{"compound": "KFeZnAs2", "space_group": "I-4m2", "method": "r2SCAN", "density [g/cm³]": 4.55, "cohesive energy [eV/atom]": 2.98}
{"compound": "CaMnAl", "space_group": "Imma, #74", "method": "r2SCAN", "net moment [μB per atom]": 0.00}
{"compound": "monoclinic Ga2S3", "method": "HSE06@PBE", "calculated smallest direct gap [eV]": 2.945, "experiment": "band gap 3.05 eV (monoclinic, single crystal, 300 K, thermoreflectance)"}
{"compound": "CaAl2Cl8", "space_group": "C2/c, #15", "method": "r2SCAN+rVV10", "energy of formation [eV per atom]": -2.11}
{"compound": "CsCl-type CoAl", "system": "+1.6% biaxial strain in the (001) plane, other dimensions held", "method": "PBEsol", "density of states within about 0.2 eV of the Fermi level [states/eV per atom]": 0.455, "mean Fermi velocity [10⁵ m/s]": 3.074, "Drude plasma energy (mean over directions) [eV]": 3.951, "Drude plasma energy (in the basal plane) [eV]": 3.982, "Drude plasma energy (along c) [eV]": 3.888, "resistivity times mean free path, ρλ (mean over directions) [10⁻¹⁶ Ω m²]": 16.98}
{"compound": "LiGaF4", "space_group": "Cmmm", "method": "r2SCAN", "density [g/cm³]": 4.06, "energy above competing phases [meV/atom]": 8, "cohesive energy [eV/atom]": 4.33}
{"compound": "wurtzite MgTe", "space_group": "P63mc, #186", "system": "neutral V_Mg, 36-atom cell", "method": "PBE", "net spin moment of the cell [μB]": 2, "largest spin moment on one atom [μB]": 0.201}
{"compound": "(SCl3)(SO3Cl)", "space_group": "P-3, #147", "method": "r2SCAN+D4", "density [g/cm³]": 1.91, "energy above competing phases [meV/atom]": 136}
{"compound": "NbBe2B2", "space_group": "I4/mmm", "system": "compare: mixture", "method": "LDA", "volume in LDA [Å³ per atom]": 8.34, "formation energy in LDA [eV per atom]": -0.465}
{"compound": "calcite-type GaBO3", "space_group": "R-3c", "system": "+3% biaxial strain in the (10-10) plane", "method": "LDA", "calculated smallest direct gap [eV]": 3.667}
{"compound": "Cd2GeO4", "space_group": "Pna21", "system": "(010) surface", "method": "r2SCAN+rVV10", "surface semilocal ionisation energy [eV]": 7.76, "surface semilocal electron affinity [eV]": 6.35}
{"compound": "Sc2ZrTiN4", "space_group": "I4/mmm", "method": "r2SCAN", "calculated band gap [eV]": 0.00}
{"compound": "kotulskite (PdTe)", "system": "-1.2% uniaxial strain along [0001]", "method": "optB88-vdW", "density of states within about 0.2 eV of the Fermi level [states/eV per atom]": 0.533, "mean Fermi velocity [10⁵ m/s]": 5.548, "energy relative to the unstrained cell [meV/atom]": 0.885, "uniaxial stress, positive in tension [GPa]": -1.051}
{"compound": "Ca2Ga2I", "space_group": "P63/mmc, #194", "method": "r2SCAN+rVV10, from the Fermi surface", "mean plasma frequency [eV]": 2.10}
{"compound": "BaLi5", "space_group": "P6/mmm, #191", "method": "PBEsol", "lowest optical phonon at the zone centre (negative if imaginary) [cm⁻¹]": 66.80, "resistivity from phonons at 300 K (in the basal plane) [μΩ cm]": 78.09, "resistivity from phonons at 300 K (along c) [μΩ cm]": 30.09, "electrons' mean free path at 300 K [nm]": 3.939}
{"compound": "B1 MgO", "system": "-0.8% uniaxial strain along [001]", "method": "PBE", "hole mass (harmonic mean over directions) [m_e]": 0.861}